DFT results

Q: What does r2SCAN give for Ni4CBi2 [I4/mmm]?
A: The interband part of Im ε(ω) at a photon energy of 3 eV is 13 and the interband part of Im ε(ω) at a photon energy of 5 eV is 7.6.

Q: What does r2SCAN+rVV10 give for FrK2I3 [P-3m1]?
A: The conduction-band density-of-states effective mass is 0.35 m_e, the effective conduction band density of states (300 K) is 5.3e+18 cm^-3, the energy distance from the lowest conduction band to the next is 1.22 eV, the m_h* is 2.8 m_e, the DOS effective mass m*_DOS (holes) is 3.0 m_e and the hole effective density of states (Nv) at room temperature is 1.3e+20 cm^-3.

Task: estimate the r2SCAN result for Li4Pd3 [I4/mmm].
Answer: spectral reflectance R(λ) at 450 nm 53 %, spectral reflectance R(λ) at 550 nm 56 %, spectral reflectance R(λ) at 633 nm 59 % and spectral reflectance R(λ) at 650 nm 62 %

Q: What does AM05 give for ordered AlSb0.75As0.25 [R-3m] (P = 3 GPa)?
A: The cell volume per atom is 20.9 Å³ per atom.

Q: What does r2SCAN+rVV10 give for tetragonal LuVO4 (110) on top of tetragonal TeO2 (101)?
A: The interface separation energy is 0.44 J m⁻², the closest atomic contact across the interface is 2.17 Å and the interface dipole is 0.48 eV.

Task: estimate the r2SCAN result for La2MgCu4Zn3 [P-4m2].
Answer: real part ε_1 of the complex permittivity for 633 nm light -9.1 and absorptive part ε_2 of the complex permittivity for 633 nm light 9.6

Q: What does PBE+U give for KCo2F5 [Imma]?
A: The magnetic moment per atom is 0.00 μB per atom.

Q: What does r2SCAN give for K-dawsonite (KAl(CO3)(OH)2)?
A: The electron Fröhlich coupling constant is 3.08, the electron-polaron binding energy E_b is 195 meV, the e⁻ polaron eff. mass is 1.2 m_e, the Fröhlich polaron coupling constant for holes is 8.42 and the ⟨ħω_LO⟩ is 61 meV.

Q: What does r2SCAN give for the (10-12) surface plane of 312 MAX phase Ti3SnC2?
A: The surface energy σ is 1.98 J m⁻².

Task: estimate the r2SCAN result for Ti4Pd4Zn [I4/mmm].
Answer: L* 77, CIE a* 1, color parameter b* 0.00 and C* (CIELAB color) 1

Q: What does HSE06 give for SrAuZn2Ga [Imm2]?
A: The density of states within about 0.2 eV of the Fermi energy is 0.425 states/eV per atom.

Q: What does r2SCAN with HSE06 band edges give for the Ag/amorphous HfSiO4 interface (remark: a learned potential made the glass; doubtful)?
A: The Φ_Bp is 4.61 eV.

Task: estimate the r2SCAN+rVV10 result for B10F12 [I4_1/a].
Answer: cell volume per atom 11.8 Å³ per atom
Experiment gives it a volume of 12.87 Å³/atom (diffraction).

Task: estimate the rVV10 result for Li2PbGeS4 [I-42m].
Answer: cell volume per atom 21.4 Å³ per atom

Q: What does r2SCAN give for Na2CeCdO4 [P2/m]?
A: The distance between the nearest cerium and oxygen atoms is 2.21 Å, the distance between the nearest cadmium and oxygen atoms is 2.36 Å and the distance between the nearest sodium and oxygen atoms is 2.37 Å.

Task: estimate the r2SCAN+rVV10 result for KScP2S6 [Fdd2] (remark: elastically unstable).
Answer: stiffness coefficient c44 10.5 GPa, stiffness coefficient c55 -5.6 GPa and stiffness coefficient c66 12.1 GPa

Task: estimate the r2SCAN result for CsRbCaFI3 [Imm2].
Answer: wavenumber of the lowest-lying optical phonon at the Brillouin zone centre (negative if imaginary) 25.50 cm^-1, mean clamped-ion dielectric constant 2.920 and polarization-averaged long-wavelength refractive index 1.709

Task: estimate the r2SCAN+rVV10 with HSE06 band edges result for PbI2/WSeTe bilayer.
Answer: conduction band lineup (PbI2 measured from WSeTe) -1.08 eV

Q: What does r2SCAN give for Nb3Mn8Ru [P3m1]?
A: The magnetic moment per atom is 0.00 μB per atom.

Q: What does PBEsol+U give for Cr2TiO5 [C2/c]?
A: The total (electronic + ionic) dielectric constant is 41.4.

Task: estimate the r2SCAN result for TiP2 [Pnma].
Answer: cell volume per atom 14.2 Å³ per atom

Q: What does mBEEF give for the (0001) surface of MgCu2Zn4 [R-3m] (6.2 Å film)?
A: The E_vac − E_F is 4.28 eV.

Task: estimate the r2SCAN+rVV10 with HSE06 band edges result for an antimony-for-selenium substitution (Sb_Se) in Ge4Se9 [Pca2_1] (Wyckoff site 4a, x = 0.15, y = 0.34, z = 0.48).
Answer: zero-phonon line energy E_ZPL for capture of a hole by the defect with charge -1 1.61 eV, relaxation energy E_rel (hole capture, initial charge -1) 0.27 eV, average phonon energy for hole capture in charge state -1 20 meV, classical nonradiative hole-trapping barrier (defect charge -1 before capture) 1.64 eV, peak emission energy E_em for hole capture at charge -1 (if radiative) 1.34 eV and photoluminescence linewidth at room temperature for recombination of a valence-band hole with the defect in charge state -1 0.29 eV

Q: What does mBJ give for Mg2Hg3ZnS6 [P3m1] (P = 0.5 GPa)?
A: The directional harmonic mean hole mass ⟨1/m_h*⟩⁻¹ is 0.566 m_e.

Task: estimate the HSE06 result for Ra3CdTa2O9 [P-3m1].
Answer: calculated E_g (direct) 5.25 eV, calculated E_g (with SOC) 4.98 eV and calculated direct band gap with SOC 5.05 eV

Task: estimate the r2SCAN result for FeRhPtCu [F-43m].
Answer: volume scaling exponent of the magnetic moment 0.28 and inverse volume compressibility 219 GPa

Task: estimate the r2SCAN+rVV10 result for C8H10FN3O5 [P2_1].
Answer: stiffness coefficient c11 20.7 GPa, stiffness coefficient c12 11.4 GPa, stiffness coefficient c13 10.0 GPa, stiffness coefficient c22 29.5 GPa, stiffness coefficient c23 13.3 GPa and stiffness coefficient c33 65.9 GPa

Task: estimate the r2SCAN+rVV10 result for melt-quenched amorphous HfO2-SiO2 (molar ratio 83:17) (remark: a learned potential made the glass).
Answer: density d 8.31 g/cc

Task: estimate the r2SCAN + spin-orbit coupling result for electrons in the conduction band of Th3P4-type Zr3N4 (remark: The undoped crystal's own electrons and holes change the coefficient by 10 μV/K or more up to 10¹⁸ per cm³ at 900 K, and the second set's often at heavier doping and lower temperature too. Those values hang on the gap, and on giving electrons and holes the same relaxation time. r2SCAN usually makes a gap too narrow. HSE06 gives these bands a gap of 1.53 eV).
Answer: 900 K Seebeck coefficient when doped to 1e+18 carriers per cubic centimeter -540 μV K⁻¹, 900 K Seebeck coefficient when doped to 1e+19 carriers per cubic centimeter -389 μV K⁻¹, 900 K Seebeck coefficient when doped to 1e+20 carriers per cubic centimeter -202 μV K⁻¹ and 900 K Seebeck coefficient when doped to 1e+21 carriers per cubic centimeter -69 μV K⁻¹

Q: What does HSE06 give for Sr2BiRuO6 [P2_1/c]?
A: The calculated E_g (direct) is 1.37 eV.

Q: What does r2SCAN with HSE06 band edges give for the oxygen vacancy (V_O) in PtIn6Ge2O9 [Fm-3m] (Wyckoff 4b, (x, y, z) = (0.5, 0.5, 0.5)) (remark: further charges may be stable)?
A: The zero-phonon line energy E_ZPL for capture of a hole by the defect with charge +1 is 1.67 eV, the relaxation energy E_rel (hole capture, initial charge +1) is 0.43 eV, the average phonon energy for hole capture in charge state +1 is 61 meV, the lower bound on the HR factor for hole capture at charge +1 is 7.0, the classical nonradiative hole-trapping barrier (defect charge +1 before capture) is 0.89 eV and the peak emission energy E_em for hole capture at charge +1 (if radiative) is 1.24 eV.

Q: What does PET-MAD-S 1.6 (machine-learned potential) give for Nb4Cu3 [P6/mmm]?
A: The wavenumber of the lowest-lying optical phonon at the Brillouin zone centre (negative if imaginary) is 108.7 cm^-1.